Task: estimate the r²SCAN result for antiperovskite Sc3InN (Pm-3m) (at 1.5 GPa).
Answer: volume 18 Å³ per atom
In the lab, Sc3InN (Pm-3m) at ambient pressure shows a volume of 17.60 Å³/atom (diffraction).

Task: estimate the r2SCAN with HSE06 band edges result for Mg vacancy in MgSeO4 (Pnma).
Answer: transition level above valence band (+4/+2) 0.25 eV, transition level below conduction band (+4/+2) 5.38 eV, transition level above valence band (+2/+1) 0.60 eV, transition level below conduction band (+2/+1) 5.03 eV, transition level above valence band (-1/-2) 2.60 eV and transition level below conduction band (-1/-2) 3.02 eV

Q: What does r2SCAN + spin-orbit coupling give for electrons in SrCaYBiO6 (P-1, triclinic)?
A: The Seebeck coefficient at 900 K (doping 1e+18 per cm³) is -683 μV/K, the Seebeck coefficient at 900 K (doping 1e+19 per cm³) is -486 μV/K, the Seebeck coefficient at 900 K (doping 1e+20 per cm³) is -295 μV/K and the Seebeck coefficient at 900 K (doping 1e+21 per cm³) is -133 μV/K.

Task: estimate the r²SCAN result for Sc4Rh2PdIn (R-3m, rhombohedral).
Answer: reflectance (450 nm) 33 %, reflectance (550 nm) 33 %, reflectance (633 nm) 39 % and reflectance (650 nm) 43 %

Task: estimate the r²SCAN result for neutral antisite Mg on the Cd sublattice (Mg_Cd) (site 1 of 5) in Mg2Cd5STe6 (Cm, monoclinic) (28-atom supercell).
Answer: mean outward shift of the defect site's first shell of neighbours -0.060 Å and largest shift of a host atom 0.076 Å

Task: estimate the r2SCAN+U result for RbKNp2Cl8 (P-1, triclinic).
Answer: volume 35 Å³ per atom

Task: estimate the PBEsol result for In2AlAs3 (C2).
Answer: calculated smallest direct gap 0.316 eV

Task: estimate the HSE06 result for molybdic anhydride (P-421m, tetragonal).
Answer: volume 14 Å³ per atom
When MoO3 (Pnma) is measured, the volume is 12.69 Å³/atom (diffraction).

Q: What does r2SCAN+rVV10 give for In3SeCl7 (P3m1, trigonal)?
A: The distance to the next valence band is 0.00 eV.

Q: What does r2SCAN+rVV10 give for MoSe2(0001) (P63/mmc) covered by TlBr(100) (Pm-3m)?
A: The work of separation is 0.247 J/m², the shortest distance across is 3.38 Å and the interface dipole is -0.192 eV.

Task: estimate the r2SCAN with HSE06 band edges result for In vacancy in Sc3InS6 (R3) (in the growth that favours it most) (remark: further charges may be stable).
Answer: formation energy with Fermi level in mid gap 1.80 eV

Q: What does r²SCAN give for Hf7Sn4C5 (P-3m1, trigonal) (non-spin-polarized)?
A: The energy of formation is -0.7 eV per atom.

Q: What does r²SCAN give for Cr2FeIr3 (Cmmm, orthorhombic)?
A: The nearest neighbours (Fe–Ir) is 2.63 Å and the nearest neighbours (Cr–Ir) is 2.65 Å.

Task: estimate the r2SCAN+U+rVV10 with independent particles and r2SCAN+U+rVV10's gap result for CuScO3 (Pnma, orthorhombic).
Answer: spread of the onset of absorption between polarisations 0.00 eV and electronic permittivity by independent particles 10.33

Q: What does r2SCAN+rVV10 give for AgAlTeS (Cc, monoclinic) (absolute temperature 300 K)?
A: The lattice thermal conductivity (a) is 1.1 W/(m K), the lattice thermal conductivity (b) is 0.88 W/(m K) and the lattice thermal conductivity (c) is 1.3 W/(m K).

Task: estimate the r²SCAN result for Ti2CrCoIr2Ga2 (P-4m2, tetragonal).
Answer: colour CIELAB (L*) 76, colour CIELAB (a*) 0.00, colour CIELAB (b*) -2 and colour CIELAB (C*) 2

Q: What does r²SCAN give for Ir2Ga2Si (P-3m1, trigonal)?
A: The mean interband ε2 from 800 to 2500 nm is 16.

Task: estimate the r2SCAN+U result for Cs5LiFe2F12 (R-3m, rhombohedral).
Answer: mean Bader basin volume (Cs) 34.7 Å³, mean Bader basin volume (Li) 2.9 Å³, mean Bader basin volume (Fe) 7.2 Å³ and mean Bader basin volume (F) 15.8 Å³

Q: What does r2SCAN+rVV10 give for HfO2(001) (Pbca) covered by ZnO(10-10) (P63mc)?
A: The work of separation is 1.57 J/m², the shortest distance across is 1.94 Å and the interface dipole is -0.524 eV.

Q: What does r2SCAN+U give for KBe2VF8 (R-3, rhombohedral)?
A: The energy of formation is -3.4 eV per atom.

Task: estimate the r2SCAN+rVV10 result for amorphous Al0.42Mg0.24Hf0.22Y0.12O1.49 (remark: a learned potential made the glass; this method failed its lab check; its conductivities tend to be low).
Answer: Allen-Feldman thermal conductivity (100 K) 0.425 W/(m K), Allen-Feldman thermal conductivity (150 K) 0.639 W/(m K), Allen-Feldman thermal conductivity (200 K) 0.802 W/(m K), Allen-Feldman thermal conductivity (250 K) 0.920 W/(m K), Allen-Feldman thermal conductivity (400 K) 1.12 W/(m K) and Allen-Feldman thermal conductivity (500 K) 1.18 W/(m K)

Task: estimate the r2SCAN+rVV10 with HSE06 band edges result for B substituting for Si (B_Si) in Sr2GaSiP (P21/m, monoclinic).
Answer: unpaired electrons (charge 0) 1 and unpaired electrons (charge -1) 0.00

Q: What does r²SCAN give for CaMgSi2 (Pnma, orthorhombic)?
A: The mean Bader charge (Ca) is 1.36 e, the mean Bader charge (Mg) is 1.52 e and the mean Bader charge (Si) is -1.44 e.

Task: estimate the r2SCAN + spin-orbit coupling result for RhB (P63/mmc) (remark: The undoped crystal's own electrons and holes change the coefficient by 10 μV/K or more up to 10²¹ per cm³ at 300 K, up to 10²¹ at 600 K and up to 10²¹ at 900 K, and the second set's often at heavier doping and lower temperature too. Those values hang on the overlap, and on giving electrons and holes the same relaxation time. r2SCAN can close a real gap. HSE06 gives these bands no gap).
Answer: undoped conductivity over relaxation time (a, 300 K) 430 ×10¹⁸ per Ω m s, undoped conductivity over relaxation time (a, 600 K) 430 ×10¹⁸ per Ω m s, undoped conductivity over relaxation time (a, 900 K) 430 ×10¹⁸ per Ω m s, undoped conductivity over relaxation time (c, 300 K) 560 ×10¹⁸ per Ω m s, undoped conductivity over relaxation time (c, 600 K) 560 ×10¹⁸ per Ω m s and undoped conductivity over relaxation time (c, 900 K) 560 ×10¹⁸ per Ω m s